| crystal | space group | system | functional | result | experimental value |
|---|---|---|---|---|---|
| ordered Mo₀.₅W₀.₅S₂ | C2/m | 2D slab, 3 layers thick | PBE+D3(BJ) | cleaving energy 0.6 J m⁻² | - |
| NaCl-type YSe | - | - | DFT (LDA) | elastic stiffness constant C44 16.30 GPa; ν_H 0.318; longitudinal sound speed in the polycrystalline material 4.849 km/s; shear sound speed (polycrystalline) 2.507 km/s; Debye temperature derived from elastic moduli 296.1 K | - |
| HgBO₂ | C2 | - | the Bethe-Salpeter equation (on r2SCAN's bands) | lowest singlet exciton binding energy from the Bethe–Salpeter equation 0.987 eV; energy of the first bright exciton relative to the lowest singlet exciton 0.000 meV; total oscillator strength of the lowest bright exciton 6.35 per nm³; oscillator strength f of the lowest-energy bright exciton, maximized over light polarization 19.0 per nm³; E(S_1) − E(T_1) 599.4 meV | - |
| RbCuSe | P63/mmc | - | r2SCAN+rVV10 with independent particles and HSE06's gap | high-frequency dielectric constant ε_∞ in the independent-particle approximation 5.76; polarization-dependent absorption edge shift 2.37 eV; theoretical maximum solar cell efficiency for a film 500 nm thick 33.0 %; α(589 nm) 6.27 per μm | - |
| In₂CTe | R3̄m | at p = 1 GPa | RPBE | calculated E_gap 0.0 eV | - |
| K₃Li₂Au | P4/nmm | - | DFT-r2SCAN | width of the spectral range with hyperbolic behavior 0.00 eV; CIELAB chroma C*_ab 8; L* 92; CIELAB red–green component -1; CIE b* 8; lowest plasma energy ħω_p over all polarisations 3.90 eV | - |
| monoclinic HfO₂ | - | - | PET-OMAD-S (machine-learned potential) | K_0 190 GPa | bulk modulus = 195 GPa (X-ray diffraction under pressure) |
| BaMn₂As₂ | I4/mmm | - | DFT-HSE06 | calculated E_gap 1.1 eV | band gap = 0.86 eV (single crystal, infrared transmission) |
| Ta₂CSi | Pmm2 | - | DFT-r2SCAN | mass density 11.56 g/cm³; nearest-neighbor distance averaged over all atoms 2.357 Å; a-axis length 2.894 Å; lattice constant b 3.085 Å; cell length c 6.464 Å; mean first-shell distance at the Ta site 2.239 Å | - |
| Fr₂MnTeO₆ | P3̄m1 | - | r2SCAN+U | largest atom-resolved magnetic moment 2.74 μB; volume magnetization μ_0M 0.00 T; E(lowest non-FM order) − E(FM) -7 meV per magnetic atom | - |
| Ca₂Nb₂O₇ | Cc | - | evGW0 | calculated E_gap 4.1 eV | Ca2Nb2O7 (phase not stated): band gap = 4.3 eV (powder) |
| Ru₇Co | P4/mmm | uniaxial ε_[001] = +1.6%, ε_⊥ = 0 | SevenNet-l3i5 (machine-learned potential) | strain energy 3.906 meV/atom; axial stress under uniaxial loading (tensile positive) 5.710 GPa | - |